Computed values

[HSE] F12 Na6 Pt1 in No. 2: maximum absolute local magnetic moment on F (atomic-sphere integration) = 0.48 μB
[r²SCAN] Ag1 Al8 Sc2 in No. 123: zz component of the Sc electric-field-gradient tensor in its principal axis system = -0.26 ×10²¹ V/m², EFG asymmetry (Sc) = 0.00, magnitude of e²qQ/h at the Sc site = 1.38 MHz, Sc NQR frequency ν_NQR (highest line) = 0.295 MHz, zz component of the Ag electric-field-gradient tensor in its principal axis system = 2.97 ×10²¹ V/m², EFG asymmetry (Ag) = 0.00
[r²SCAN] Cr1 Mo4 Nb5 in No. 123: occupation n_4d per Nb atom = 4.2, mean energy of the filled niobium 4d states measured from the Fermi level = -2.11 eV, occupation n_4d per Mo atom = 5.3, mean energy of the filled molybdenum 4d states measured from the Fermi level = -2.02 eV, occupation n_3d per Cr atom = 5.1, mean energy of the filled chromium 3d states measured from the Fermi level = -1.52 eV
[r2SCAN+U] (100) A-site-ordered perovskite ErCu3Fe4O12 surface, outermost layer a half-occupied layer of Fe, subsurface 2 O (remark: 4f moments left out): magnetic moment within the atomic spheres of the uppermost Fe atoms = 3.66 μB
[r²SCAN] monoclinic MgB12C2: m*_h (∥ [101]) = 0.26 mₑ, b-axis hole effective mass = 2.0 mₑ, m*_h (∥ [10−1]) = 4.0 mₑ
[r2SCAN+U] Cl1 Mn1 O2 Sr1 in No. 63: E_form = -2.55 eV atom⁻¹
[r2SCAN+rVV10] BaNbS4 in C2/c: magnitude of e²qQ/h at the Nb site = 101 MHz, Nb NQR frequency ν_NQR (highest line) = 16.4 MHz
[r²SCAN] β-GaO(OH) in Pmn21: bulk modulus K = 153 GPa
[GGA-PBEsol] TaCo2Al5 in I4/mmm (remark: without LO-TO splitting): highest-frequency Γ mode without LO–TO splitting = 394 cm^-1
[r2SCAN+U] Bi1 In1 Mn1 O6 in No. 163: Bi phonon band center = 154 cm^-1, Mn phonon band center = 340 cm^-1, In phonon band center = 156 cm^-1, O phonon band center = 445 cm^-1
[GGA-PBEsol] Ta2Zn in Fmmm, -1% uniaxial strain along [010]: optical reflectance for 589 nm light = 54.53 %, n(589 nm) = 3.012, 589 nm extinction coefficient = 3.225, n(193 nm) = 1.597, 193 nm extinction coefficient = 2.580
[r2SCAN+rVV10] Bi5 I1 Sr8 in No. 82: Sr–Bi nearest-neighbor distance = 3.31 Å, Sr–I nearest-neighbor distance = 3.49 Å
[r²SCAN] K2InGaF6 in R-3: occupation n_3p per K atom = 6.0, occupied K 3p band center relative to the valence band maximum = -12.32 eV, occupation n_5s per In atom = 1.8, occupied In 5s band center relative to the valence band maximum = -1.26 eV, occupation n_5p per In atom = 0.4, occupied In 5p band center relative to the valence band maximum = -4.23 eV
[r²SCAN] Ge3 Hf1 Rh3 Sc2 in No. 38: shear modulus = 77.9 GPa, elastic modulus (E) = 202 GPa, Poisson ratio = 0.30, ρ = 8.97 g/cm3, bulk modulus of elasticity = 167 GPa, universal anisotropy index A^U = 0.11
[mTASK] (110) Ge5 Te6 surface in No. 12, 5.8 Å thick (remark: doubtful: the cells may differ in a second way, such as a distortion that only some of them made, so their differences needn't come from the stated change): mean density of states in a window of roughly ±0.2 eV centred on E_F = 0.378 states/eV per atom
[HSE] Fe1 Mg4 O5 in No. 2: maximum absolute local magnetic moment on Fe (atomic-sphere integration) = 3.44 μB
[r2SCAN+rVV10 with HSE06 band edges] P1 S1 Se3 Y1 in No. 2, native S interstitial (S_i) (remark: further charges may be stable): transition level (2+/0) above E_v = 0.19 eV, transition level (2+/0) below E_c = 1.96 eV
[r2SCAN+rVV10 with HSE06 band edges] tungstenite (tungsten disulphide) in No. 194, Al on the W site (AlW), growth conditions most conducive to defect formation (remark: further charges may be stable): charge-state +1 formation energy (E_F at the VB maximum) = 3.69 eV, charge-state 0 formation energy (E_F at the VB maximum) = 3.35 eV, charge-state -1 formation energy (E_F at the VB maximum) = 3.73 eV
[r2SCAN+U] PdCrTaO6 in P42nm: Pugh ratio (K/G) = 2.31, longitudinal wave speed c_L = 7.04 km s⁻¹, transverse acoustic velocity = 3.69 km s⁻¹, mean sound speed = 4.13 km s⁻¹, θ_D = 556 K, theoretical minimum κ_L = 1.6 W m⁻¹ K⁻¹
[r2SCAN+rVV10] Pt1 S3 Te1 Zr1 in No. 156, Fe on the Pt site (FePt), 1 out of 4: net spin magnetisation per cell = 3.945 μB, maximum spin magnetic moment on a single atom = 3.364 μB
[r²SCAN] crystalline NbTaC2–amorphous Al2O3 interface (remark: a learned potential made the glass): electrode work function (WF) after interface cleavage = 3.670 eV, work of separation W_sep without relaxation = 1.370 J/m²
[r²SCAN] Ca1 Cu1 Ge1 Si2 Sr1 in No. 69: reflectivity for light of wavelength 450 nm = 46 %, reflectivity for light of wavelength 550 nm = 42 %, reflectivity for light of wavelength 633 nm = 40 %, reflectivity for light of wavelength 650 nm = 40 %
[r2SCAN with HSE06 band edges] Sr3W2O9 in C2/c, interstitial O, in the growth that favours it most: E_form (E_F at midgap) = 2.46 eV
[HSE06+D3] YInO3 in R-3: HSE06 maximum zone-center phonon frequency without the non-analytical term correction = 625 cm^-1, HSE06 intensity of the strongest IR band as a share of the total IR intensity = 41 %, HSE06 I_IR of the most intense line = 1611 km/mol per formula unit, summed intensity of all IR-active modes per unit volume with the HSE06 hybrid functional = 59.94 km/mol per Å³, ν (strongest IR line, HSE06) = 405 cm^-1 [experimental value: YInO3 (P63cm): highest zone-centre phonon = 611 cm⁻¹ (powder, 295 K, Raman)]
[r2SCAN+rVV10] (201) Al1 As3 Sr3 surface in No. 64, outermost layer Sr, subsurface As, Sr, As, Al, Sr, As and Sr, from the bulk band edges: surface IP = 3.48 eV
[r²SCAN] W2Mo2CrC5 in Amm2: longest C–X distance (X = first-shell neighbor) = 2.201 Å
[r2SCAN+rVV10] amorphous Al60Si40 oxynitride with 8% N (remark: a learned potential made the glass): phonon heat capacity C_v(100 K) in the harmonic approximation = 0.236 J/(g K), phonon heat capacity C_v(150 K) in the harmonic approximation = 0.401 J/(g K), phonon heat capacity C_v(200 K) in the harmonic approximation = 0.545 J/(g K), phonon heat capacity C_v(250 K) in the harmonic approximation = 0.664 J/(g K), phonon heat capacity C_v(300 K) in the harmonic approximation = 0.762 J/(g K), phonon heat capacity C_v(400 K) in the harmonic approximation = 0.904 J/(g K)
[HSE] Ga5PSb4 in Cm: computed minimum direct energy gap = 0.782 eV, hole effective mass m_h* harmonically averaged over directions = 0.104 mₑ
[r2SCAN+U+rVV10] Cl6 Mn1 Sr2 in No. 14: Bader volume averaged over Sr sites = 18.3 Å^3, Bader volume averaged over Mn sites = 10.9 Å^3, Bader volume averaged over Cl sites = 29.7 Å^3
[revPBE] half-Heusler GdPdBi: elastic stiffness constant C33 = 112 GPa, elastic stiffness constant C44 = 33.5 GPa, elastic stiffness constant C66 = 33.5 GPa
[r²SCAN] Ag1 Au2 Ba1 Ga1 in No. 119: Bader volume averaged over Ba sites = 26.1 Å^3, Bader volume averaged over Ag sites = 20.8 Å^3, Bader volume averaged over Au sites = 26.9 Å^3, Bader volume averaged over Ga sites = 18.6 Å^3
[r2SCAN+U] Ca1 Mg1 Mn1 O4 in No. 26: ρ = 4.26 g/cm3, formation energy with respect to competing phases = 31 meV per atom